DFT results

At the r2SCAN, for the best-conducting or the mean polarisation level, Nd2RuC4 [Ibam] (remark: above a zero of ε1 at 0.48 eV that is too damped to count) shows a lowest plasmon energy (best-conducting or mean polarization) of 14.11 eV. At the rVV10 level, a 2D form of Ni<sub>5</sub>SiSe<sub>2</sub> [I4/mmm] (1 layer) shows a cleavage energy of 0.60 J/m². According to r²SCAN, ZrNbMoIr [F-43m] has an orbital-resolved DOS at E<sub>F</sub> for Zr 4d (eV⁻¹ per Zr atom) of 0.21, an orbital-resolved DOS at E<sub>F</sub> for Nb 4d (eV⁻¹ per Nb atom) of 0.36, an orbital-resolved DOS at E<sub>F</sub> for Mo 4d (eV⁻¹ per Mo atom) of 0.25 and an orbital-resolved DOS at E<sub>F</sub> for Ir 5d (eV⁻¹ per Ir atom) of 0.25. According to r2SCAN shifted to the HSE06 gap, Cs<sub>3</sub>KCu<sub>2</sub>F<sub>9</sub> [P-3m1] has a computed absorption onset relative to the band gap of 0.03 eV, a direct-transition absorption onset at α = 10 × 10⁴ cm⁻¹ of 0.92 eV, a direct contribution to the absorption coefficient at 589 nm of 0.061 per μm and a photovoltaic efficiency limit of a 0.5 μm film from direct optical transitions of 17.2 %. According to an estimate of Ce³⁺'s light (PBEsol ΔSCF and a learned potential's force constants), K2Y3BO4N2 [R-3m] has an estimated ΔE<sub>Stokes</sub>(Ce³⁺) of 0.21 eV and an estimated FWHM of each of the two Ce³⁺ emission bands at 300 K of 197 meV. According to SevenNet-l3i5 (machine-learned potential), Ru6CoCu [Pm-3] has a V/N of 13.4 Å3/atom. At the r2SCAN+rVV10 level, BaAl<sub>2</sub>Se<sub>4</sub> [Cccm] (at 600 K) shows a phonon thermal conductivity along the a axis of 2.2 W/m-K, a lattice thermal conductivity along [010] of 1.0 W/m-K and a c-axis phonon thermal conductivity k<sub>ph</sub> of 0.84 W/m-K. According to r²SCAN, KPrP4O12 [C2/c] has a V/N of 13.8 Å3/atom. As measured, KPrP4O12 (P21) has a volume of 13.73 Å³/atom (296 K, diffraction). At the r²SCAN level, TlVO<sub>2</sub>F<sub>2</sub> [P2<sub>1</sub>/m] shows a zz component of the Tl electric-field-gradient tensor in its principal axis system of -5.95 ×10²¹ V/m², an EFG asymmetry (Tl) of 0.39, a zz component of the V electric-field-gradient tensor in its principal axis system of 4.57 ×10²¹ V/m², an EFG asymmetry (V) of 0.88, a magnitude of the V quadrupole coupling constant of 5.75 MHz and a highest pure quadrupole resonance frequency of vanadium of 1.13 MHz. At the r²SCAN level, Mg12Pd6Ga [R-3] shows a DOS at the Fermi level of 0.38 per eV per atom. At the r²SCAN level, YFe<sub>4</sub>Pt<sub>2</sub> [P4<sub>2</sub>/mnm] shows a computed electronic band gap of 0.00 eV. At the GGA-PBEsol level, NaLiSrSiO4 [I-4] (-1% biaxial strain in the (001) plane) shows a V/N of 11.8 Å3/atom. According to r2SCAN+rVV10, In<sub>2</sub>TaBr<sub>8</sub> [P-1] has a modulus of the Ta atomic spin moment with SO coupling of 0.41 Bohr magnetons. According to r²SCAN, the (001) surface plane of Sc<sub>3</sub>P [Pnma] (outermost layer 3 Sc, subsurface P) has a surface energy γ of 1.59 J/m². At the r²SCAN level, RbGa<sub>7</sub> [R-3m] shows an unscreened free-carrier plasma energy ħω_p of 2.45 eV, a minimum Drude plasma frequency over polarization directions of 0.78 eV, a first (lowest) plasmon energy of 11.93 eV, a percentage of solar radiation absorbed by an opaque slab of 42 %, a luminous transmittance of a 10 nm thick film of 12 % and a spectral extent of optical hyperbolicity of 0.00 eV. At the r²SCAN level, Sc2Pd2Ga3Ge [Cm] shows a per-atom electron population of the occupied Sc(3d) states of 1.8, an occupied Sc 3d band centre relative to E<sub>F</sub> of -2.12 eV, a per-atom electron population of the occupied Pd(4d) states of 9.2, an occupied Pd 4d band centre relative to E<sub>F</sub> of -4.00 eV, a per-atom electron population of the occupied Ga(4s) states of 1.1 and an occupied Ga 4s band centre relative to E<sub>F</sub> of -7.09 eV. According to GGA-PBEsol, HfTiCrSi<sub>2</sub> [Cmmm] has a ρ of 7.529 g/cm³, an average nearest-neighbour interatomic distance of 2.463 angstrom, an a-axis lattice constant of 8.798 angstrom, a unit-cell parameter b of 9.124 angstrom, a cell length c of 3.676 angstrom and a mean Hf–neighbor distance (15 nearest neighbors) of 2.954 angstrom. According to r²SCAN, Sn3O4 [P42/mbc] (at 300 K) has a phonon thermal conductivity along the a axis of 5.1 W/m-K, a lattice thermal conductivity along [010] of 5.1 W/m-K and a c-axis phonon thermal conductivity k<sub>ph</sub> of 10 W/m-K. At the HSE level, Ba<sub>2</sub>OAtF [C2/m] shows a computed electronic band gap of 4.04 eV. According to r²SCAN, Zn<sub>7</sub>Al<sub>3</sub> [C2/m] has a spectral extent of optical hyperbolicity of 0.00 eV and an absorptive part ε<sub>2</sub> of the interband dielectric function averaged from 800 to 2500 nm of 19. According to r²SCAN, YMn6Ge6 [P6/mmm] has a net spin moment of 0.00 Bohr magnetons per atom. At the HSE06 + SOC level, electrons in K2PdSe2 [Immm] shows a thermopower at 900 K for a doping level of 1e+18 cm⁻³ of -706 μV K⁻¹, a thermopower at 900 K for a doping level of 1e+19 cm⁻³ of -508 μV K⁻¹, a thermopower at 900 K for a doping level of 1e+20 cm⁻³ of -310 μV K⁻¹ and a thermopower at 900 K for a doping level of 1e+21 cm⁻³ of -118 μV K⁻¹. At the r2SCAN+SOC level, Ag<sub>8</sub>Sn [I4/mmm] (remark: doubtful) shows a density of states N(E) averaged over approximately E<sub>F</sub> ± 0.2 eV of 0.221 states/eV per atom. At the r2SCAN+U level, Mn<sub>2</sub>CrO<sub>5</sub> [P2/c] shows a depth of the other spin channel's band edge below the valence band maximum of 1.68 eV and an opposite-spin CBM relative to the overall CBM of 1.37 eV.